| Formula | Space group | Case | Functional | Remark | Result | experiment |
|---|---|---|---|---|---|---|
| Al₂Ca₃As₄ | C2/c | temp. 300 K | r2SCAN | - | cubic anharmonic force as a percentage of the harmonic force at classical thermal displacements 18; four-phonon percentage of the total scattering rate of heat-carrying phonons 20; Wigner coherence term as a percentage of total κL 12 | - |
| Ni₄CaSrF₁₂ | C2/m | - | B1WC | - | maximum spin magnetic moment on a single atom 1.754 μB | - |
| amorphous titanium niobium oxide (Nb/(Ti+Nb) = 0.12) | - | - | r²SCAN+rVV10 | a learned potential made the glass | mass density ρm 4.01 g cm⁻³ | - |
| MgBeC | P4/nmm | - | a learned potential, on a structure that the potential relaxed and DFT didn't | - | mean atomic volume of the structure optimised with a machine-learned potential and not with DFT 8.99 Å³/atom; formation energy from a machine-learning potential on its own relaxed structure without DFT relaxation -0.016 eV/atom; ΔE_MLIP vs. competing phases (MLIP-relaxed, not DFT-relaxed) 159 meV atom⁻¹ | - |
| ZnTa₄GeC₂ | P6̄m2 | - | PET-OMAD-S (machine-learned potential) | - | lowest Γ-point phonon frequency excluding acoustic modes (imaginary reported as negative) 60.19 cm-1 | - |
| AgPd₂Mg₇ | P3m1 | - | r2SCAN | - | Pd-4d N(EF) per eV per Pd atom 0.094; Ag-4d N(EF) per eV per Ag atom 0.027 | - |
| MoFeO₄F | P4/nmm | - | r²SCAN+U | - | bandgap pressure coefficient αP -6.9 meV/GPa; calculated change in band gap per unit volumetric strain 0.67 eV; calculated V(∂Eg^dir/∂V) 0.67 eV; logarithmic volume derivative of the magnetic moment 0.09; hydrostatic bulk modulus 97.6 GPa | - |
| Bi₂P₄O₁₃ | C2/c | (0 0 1) facet, BiO termination above 2 O, from the bulk band edges | HSE06 | - | surface ionization energy 7.72 eV | - |
| Sn₃PO₄F₃ | R3 | - | HSE06 | - | calculated Eg^dir 4.92 eV; calculated Eg^SOC 4.86 eV; calculated Eg^dir (with SOC) 4.87 eV | optical gap = 4.31 eV (at room temperature, by diffuse reflectance, on a powder) |
| Mg₁₂ScY₃ | P4/mmm | - | r2SCAN | - | interband imaginary permittivity ε″ at 3 eV 11; interband imaginary permittivity ε″ at 5 eV 4.6 | - |
| CdTm₂Ge₂ | P4/mbm | - | r2SCAN | - | DOS(EF) 0.27 per eV per atom | - |
| NaLa2IrO6 | P21/c | - | r2SCAN | - | Weiss temperature θW 9.5 K | - |
| Zn₄Pd₅Mn | P4/mmm | - | r2SCAN | - | bulk modulus B 157 GPa | - |
| UScSe₄ | P2/m | - | HSE06 | - | calculated band gap 1.58 eV | - |
| C₂₆H₁₈F₈N₄O₈ | P1̄ | - | r²SCAN+rVV10 | - | effective mass of electrons at an angle of 17° to the crystallographic b axis 3.8 m0; electron mass 18° off the a-axis 6.6 m0 | - |
| CuBa₂Ge₃ | Fmmm | - | r2SCAN | - | E_f -0.60 eV/atom | - |
| AuCo₂Ti₃ | P4/mmm | - | r2SCAN | - | EFG asymmetry (Co) 0.00 | - |
| TaTi₄C₅ | I4/m | - | r2SCAN | - | atomic volume 10.3 Å³/atom | - |
| Co₇Hf₄Ge₆ | Im3̄m | W at the Co position (6-fold site), 1/14 substitution | PET-OMat-S (machine-learned potential) | - | substitutional energy 1.03 eV | - |
| cadmium mercury tetrathiocyanate | I4̄ | - | r2SCAN | - | average Bader volume of Hg 23.0 Å³; average Bader volume of Cd 17.8 Å³; average Bader volume of C 11.5 Å³; average Bader volume of N 20.9 Å³; average Bader volume of S 28.8 Å³ | - |
| CdSnSbAs | I212121 | - | r²SCAN+rVV10 | 44% if the elements aren't told apart | relative area of the most exposed facet family in the Wulff construction 28 % | - |
| Sc5CCl8 | C2/m | - | r2SCAN | - | elastic constant C46 1.4 GPa | - |
| Zn₂NiHf | F4̄3m | constrained to the HfPdZn₂ lattice | MACE-MPA-0 (machine-learned potential) | - | lowest Γ-point phonon frequency excluding acoustic modes (imaginary reported as negative) 97.76 cm-1 | - |
| GaZnZr₄ | I422 | - | r2SCAN | - | electric field gradient Vzz at Zr -5.10 ×10²¹ V/m²; EFG asymmetry (Zr) 0.60; magnitude of the Zr quadrupole coupling constant 21.7 MHz; highest-frequency Zr NQR line 6.13 MHz; electric field gradient Vzz at Zn 4.18 ×10²¹ V/m²; EFG asymmetry (Zn) 0.00 | - |
| Nb₂TaTe₂Se₄ | P3m1 | - | r²SCAN+rVV10 | - | ωp 1.50 eV; r.m.s. Fermi speed 2.29 ×10⁵ m/s; ρ0 × λ 55.4 ×10⁻¹⁶ Ω m²; lowest Drude plasma frequency 0.14 eV; ωp,max 1.83 eV; product of bulk resistivity and mean free path (ρ0λ) along the optimal axis 37.1 ×10⁻¹⁶ Ω m² | - |
| dicobalt trisulfide | R3̄c | - | HSE06 | doubtful | calculated direct band gap 0.841 eV | - |
| CuAsSe | Pnma | - | HSE06 | - | calculated Eg^dir 0.25 eV; calculated Eg^SOC 0.09 eV; crystallographic density Dx 5.53 g cm⁻³; energy relative to competing phases -41 meV atom⁻¹ | CuAsSe (Pbcn): density = 5.5 g/cm³ (single crystal, measured density) |
| HfBi₂SrO₆ | R3 | under 6 GPa | r2SCAN | - | lowest Γ-point phonon frequency excluding acoustic modes (imaginary reported as negative) 85.41 cm-1 | - |
| C₁₀H₆F₄O₄ | P2₁/c | - | r²SCAN+rVV10 | - | density of states effective mass for electrons 11 m0; effective density of states at the conduction band edge at 300 K 8.9e+20 cm^-3; energy of the next conduction band above the lowest one 0.00 eV; hole mass 9.1 m0; m*_DOS,h 13 m0; effective density of states at the valence band edge at 300 K 1.2e+21 cm^-3 | - |
| Li4Ca5Pt4 | I4/m | - | r2SCAN | - | electron count per formula unit in the interstitial region 0.09 | - |
| KMg2FeAlSi3O12 | P1 | - | r2SCAN | - | crystallographic density Dx 3.06 g cm⁻³; energy relative to competing phases 17 meV atom⁻¹; atomization energy per atom 5.81 eV/atom | - |
| ScBi₂Rb₃Se₆ | C2/m | - | r²SCAN+SOC | - | valence-band spin splitting 0.00 meV; valence-band spin-splitting constant 0.00 eV Å; spin-orbit-induced spin splitting in the conduction band 0.00 meV; conduction-band spin-splitting coefficient α 0.00 eV Å | - |